DFT results

Experimentally, unstrained ScCuO2 (R-3m) has a volume of 12.75 Å³/atom (diffraction). When delafossite ScCuO2 (R-3m) (-2.4% uniaxial strain along [1-100]) is calculated with DFT-PBEsol, the volume is 12.4 Å³/atom.